Table 7. First electron affinity of some elements
Element	EA (eV)
rhenium (Re)	0.060
osmium (Os)	1.08
iridium (Ir)	1.56
platinum (Pt)	2.13